DFT results

IrZn4 in Im-3m was studied in r²SCAN, where its DOS at E_F with SOC equals 0.49 per eV per atom and its E_coh (SOC) equals 2.60 eV/atom. Within r²SCAN+rVV10 with HSE06 band edges, a KBr(100)/Si(111) stack is found to have a barrier height for holes going from KBr to Si of -3.02 eV and a barrier height for electrons going from Si to KBr of 1.38 eV. Be substituting for Sb in tetradymite-type Sb2SeTe2 in R-3m (1 in 14) was studied in HSE06+D3(BJ), where its calculated largest energy gap near the Fermi level equals 0.528 eV and its calculated energy gap between occupied and unoccupied states equals 0.000 eV. When undoped Sb2SeTe2 (R-3m) is measured, the band gap is 0.34 eV (296 K, optical transmission). Within r²SCAN, La5 Ni1 in Cmcm is found to have a d_NN(La–Ni) of 2.92 Å and a nearest-neighbour La–La distance of 3.40 Å. rock-salt PbTe in Fm-3m (+2.25% uniaxial strain along [110], other dimensions held) was studied in N12 (remark: doubtful), where its average ε_∞ equals 26.70 and its polarization-averaged long-wavelength refractive index equals 5.167. Experiment gives unstrained PbTe (Fm-3m) an electronic permittivity of 32.8 (low temperature) and a refractive index of 5.67 (n_infinity, electronic long-wavelength limit). Zr3Al4C6 in R-3m was studied in r²SCAN, where its percent change in lattice parameter a per 1% change in volume equals 0.32 and its percent change in lattice parameter c per 1% change in volume equals 0.35. Within r²SCAN+rVV10, I4/mmm In(101) on P-4m2 AlInAs2(112) [zincblende (110)] is found to have a shortest nearest-neighbor distance across the interface of 2.70 Å and an interface dipole potential step ΔV of -0.73 eV. Ir1 O6 Sr2 Ti1 in C2/m (at 300 K) was studied in r²SCAN (remark: metallic, and in good metals electrons carry most of the heat; the lattice part leaves out scattering by electrons, so may be too high), where its lattice thermal conductivity equals 4.5 W m⁻¹ K⁻¹, its k_L (no isotope scattering) equals 4.5 W m⁻¹ K⁻¹, its lattice thermal conductivity at a grain size of 100 nm equals 3.9 W m⁻¹ K⁻¹, its phonon thermal diffusivity D_ph equals 1.6 mm²/s, its volumetric specific heat at constant volume equals 2.77 MJ/(m³ K) and its anharmonic phonon line width in % of frequency (heat-capacity-weighted average) equals 2.9.